Calculated properties

Task: estimate the HSE06 hybrid DFT result for MnLi2GeCl6 (space group R3).
Answer: computed band gap E_g 4.43 eV

Task: estimate the r2SCAN+rVV10 result for potassium tetrachlorogallate (space group Pnna).
Answer: density of states effective mass for electrons 0.57 m0, CB effective density of states at 300 K 1.1e+19 cm⁻³, energy separation to the next conduction band 0.28 eV, effective mass of holes 4.6 m0, hole DOS mass m_dh 4.2 m0 and hole effective density of states (Nv) at 300 K 2.2e+20 cm⁻³

Task: estimate the r2SCAN+rVV10 result for C4H5F2NO2 (space group P21/c).
Answer: average partial charge on carbon by Bader partitioning 1.04 e, average partial charge on hydrogen by Bader partitioning 0.18 e, average partial charge on oxygen by Bader partitioning -1.21 e, average partial charge on nitrogen by Bader partitioning -1.31 e and average partial charge on fluorine by Bader partitioning -0.67 e

Q: What does r2SCAN with HSE06 band edges give for a Sn-on-Sb antisite in SnAlSbO6 (space group P-31c) (remark: further charges may be stable)?
A: The zero-phonon line for electron capture in charge state 0 is 2.18 eV, the Franck–Condon shift for electron capture at charge 0 is 1.12 eV, the average phonon energy ⟨ħω⟩ for electron trapping at a defect of charge 0 is 57 meV, the lower-bound estimate of the Huang–Rhys parameter S for electron trapping in charge state 0 is 19.8, the classical barrier for nonradiative electron capture in the 0 charge state is 0.25 eV and the photoluminescence peak energy for radiative recombination of a conduction-band electron with the defect in charge state 0 is 1.06 eV.

Q: What does r2SCAN meta-GGA give for intermetallic HfNiRhIn (space group F-43m)?
A: The DOS at E_F with SOC is 0.47 per eV per atom.

Task: estimate the r2SCAN+rVV10 result for FrCmTe2 (space group R-3m).
Answer: m_e* (∥ ab) 0.47 m0 and effective mass of electrons along the crystallographic c axis 0.70 m0

Task: estimate the rev-vdW-DF2 result for TiPo(11-20) surface (space group P63/mmc) (t_film = 9.3 Å) (remark: doubtful: it includes the strain energy of another functional's geometry).
Answer: specific surface energy 0.82 J m-2

Task: estimate the r2SCAN+rVV10 result for PdCrSe3 (space group P-31m).
Answer: net spin moment 0.00 μ_B/atom

Q: What does HISS give for wittichenite Cu3BiS3 (at the r²SCAN equilibrium geometry)?
A: The computed direct band gap is 2.22 eV.
In the lab, Cu3BiS3 (P212121) shows a smallest direct gap of 1.18 eV (film, 80 K, optical absorption onset).

Q: What does r2SCAN with HSE06 band edges give for a F-on-O antisite in BaGeOF4 (space group Pbcm)?
A: The emission linewidth at 300 K for hole capture by the -1 charge state is 0.87 eV.

Q: What does r2SCAN+rVV10 shifted to the HSE06 gap give for C12H12CoN4O4 (space group C2/c)?
A: The threshold energy for direct absorption of 1 per micrometer is 3.58 eV, the computed absorption threshold measured from the band-gap energy is 0.04 eV, the threshold energy for direct absorption of 10 per micrometer is 4.81 eV, the absorption coefficient at 589 nm from direct transitions is 0.00 per μm and the ideal solar cell efficiency η (thickness L = 0.5 μm, direct absorption) is 0.2 %.

Task: estimate the PET-OMat-S (machine-learned potential) result for Ba4Hg (space group I4/m) (on the lattice of Ba4Zn) (remark: without LO-TO splitting).
Answer: top zone-centre optical mode 82 cm⁻¹